r²SCAN with HSE06 band edges run on KNaLaNbO5 (P4/nmm), Mg on La's site (remark: further charges may be stable) finished: zero phonon line (electron capture at charge 0) = 3.46 eV, relaxation energy (electron capture at charge 0) = 1.61 eV, mean phonon energy (electron capture at charge 0) = 52 meV, lower bound on the Huang Rhys factor (electron capture at charge 0) = 31.2, classical barrier to nonradiative capture (electron capture at charge 0) = 0.53 eV, emission peak if radiative (electron capture at charge 0) = 1.85 eV
r2SCAN run on HfIr6Al5 (Immm, no. 71) (remark: metallic, and in good metals electrons carry most of the heat) finished: bulk over shear modulus = 2.11, longitudinal sound speed = 5.26 km/s, transverse sound speed = 2.83 km/s, mean sound speed = 3.16 km/s, Debye temperature = 389 K, minimum lattice thermal conductivity = 1.0 W/(m K)
r2SCAN run on Cu2HgSiS4 (Pmn21) (remark: signs depend on the cell's orientation) finished: piezoelectric stress coefficient (e15) = 0.35 C/m², piezoelectric stress coefficient (e24) = 0.13 C/m², piezoelectric stress coefficient (e31) = 0.20 C/m², piezoelectric stress coefficient (e32) = 0.30 C/m², piezoelectric stress coefficient (e33) = -0.44 C/m²
rVV10 run on IrNiSe4 (C2/m) finished: density of states within about 0.2 eV of the Fermi level = 0.473 states/eV per atom, shear modulus (Hill average) = 27.25 GPa, Young's modulus (Hill average) = 71.23 GPa, Poisson's ratio (Hill average) = 0.307
LDA (VWN) run on ZrNbTa2Ge2 (P4mm, no. 99) finished: density of states within about 0.2 eV of the Fermi level = 0.450 states/eV per atom
r2SCAN run on Ta3WMo (C2/m, no. 12) finished: shear modulus = 78.7 GPa, Young's modulus = 212 GPa, Poisson ratio = 0.35, density = 16.1 g/cm³, hydrostatic bulk modulus = 236 GPa, universal anisotropy index = 0.49
r2SCAN run on SrCa2Pd8Pt (R-3m) finished: unscreened plasma energy of free electrons = 3.00 eV, least unscreened plasma energy over polarisations = 2.28 eV, lowest plasmon = 8.59 eV, plasmonic quality −ε1/ε2 at 633 nm = 0.37, sunlight absorbed by an opaque piece = 38 %, daylight through a 10 nm film = 26 %
r²SCAN+rVV10 with HSE06 band edges run on P63/mmc Ti2AlN(0001) on P6322 BaAl2O4(0001) (remark: this method failed a lab check: a barrier's change between two metals on one substrate) finished: electron barrier = 1.06 eV, hole barrier = 4.57 eV
SevenNet-0 (machine-learned potential) run on NbCu2 (I4/mmm, no. 139) finished: elastic constant C44 = 71.33 GPa, Poisson's ratio (Hill average) = 0.391, longitudinal speed of sound in a polycrystal = 4.170 km/s, transverse speed of sound in a polycrystal = 1.766 km/s, elastic Debye temperature = 246.3 K
r²SCAN+rVV10 with HSE06 band edges run on cubic Ca (100)/rhombohedral Ba3Nb2O8 (01-12) interface, fit 2 (remark: this method failed a lab check: a barrier's change between two metals on one substrate) finished: electron barrier = 0.443 eV, hole barrier = 5.75 eV
MACE-MPA-0 (machine-learned potential) run on PtNi2Si2 (P4/mbm) finished: lowest optical phonon at the zone centre (negative if imaginary) = 33.44 cm⁻¹
r²SCAN with HSE06 band edges run on Ba3ZnNb2O9 (P-3m1, no. 164), lithium replacing zinc (Li_{Zn}), in the growth that favours it most finished: formation energy with Fermi level in mid gap = -0.27 eV
GAM run on CuAgCdSnS4 (I-4, no. 82) finished: volume = 24.5 Å³ per atom
revTPSS run on MAX-phase Zr2GaC finished: net moment = 0.00 μB per atom
PBEsol run on MnAu7 (I4/mmm, no. 139), on the lattice of MnPt7 finished: net moment = 0.00 μB per atom
rev-vdW-DF2 run on ZrTe3 (P2_1/m, no. 11) finished: net moment = 0.00 μB per atom
r2SCAN run on Ti2Ni2Zn3 (R-3m, no. 166) finished: permittivity at 633 nm (ε1) = -4.7, permittivity at 633 nm (ε2) = 24
HSE06 run on V2GaN (R-3m, no. 166) finished: volume = 11.6 Å³ per atom
PBEsol run on CsCaP (P4/nmm, no. 129), at 8 GPa finished: lowest optical phonon at the zone centre (negative if imaginary) = 67.22 cm⁻¹
r2SCAN run on Co9Si(0001) (R-3m, no. 166) finished: work function = 4.74 eV
r²SCAN+D3 run on mohite (Cu2SnS3) finished: volume = 19.6 Å³ per atom [experiment: volume = 20.11 Å³/atom (diffraction)]
r2SCAN run on La2Pd6AsP (Pmmn) finished: volume = 19.7 Å³ per atom
HISS run on CdSiSb2 (I-42d, no. 122) finished: computed smallest direct gap = 1.220 eV
r²SCAN with HSE06 band edges run on La3Ti on top of HfSiO4 (remark: a learned potential made the glass; doubtful) finished: hole barrier = 5.128 eV
r2SCAN run on VNiRu2 (P4/mmm, no. 123) finished: bulk modulus = 282 GPa
r2SCAN run on Ca2IrPt3Ga4 (P-4m2) finished: field gradient Vzz (Ca) = 0.72 ×10²¹ V/m², field gradient's asymmetry (Ca) = 0.58, quadrupole coupling size (Ca) = 0.711 MHz, highest NQR line (Ca) = 0.147 MHz
HSE06 run on Mo2Br8Cl (C2/m, no. 12) finished: computed band gap = 0.39 eV
r2SCAN run on U2ZrS5 (Pnma, no. 62), at 300 K finished: lattice thermal conductivity (a) = 1.7 W/(m K), lattice thermal conductivity (b) = 3.0 W/(m K), lattice thermal conductivity (c) = 2.2 W/(m K)
r²SCAN+rVV10 run on BiIn2S4 (P4/nnc), at 600 K finished: frequency below which heat is carried (50%) = 28 cm-1, frequency below which heat is carried (90%) = 98 cm-1
HSE06 run on SrCa5Zn6(010) (Cmmm, no. 65), 7.8 Å film finished: computed band gap = 0.00 eV
r2SCAN run on TaRhB (Cmcm, no. 63) finished: site moments (Rh) = 0.11 μB
r2SCAN run on A15 V3Rh finished: absorption of a small sphere in water (400 to 700 nm) = 10 μm²/μm³, absorption of a small sphere in water (700 to 1350 nm) = 2.4 μm²/μm³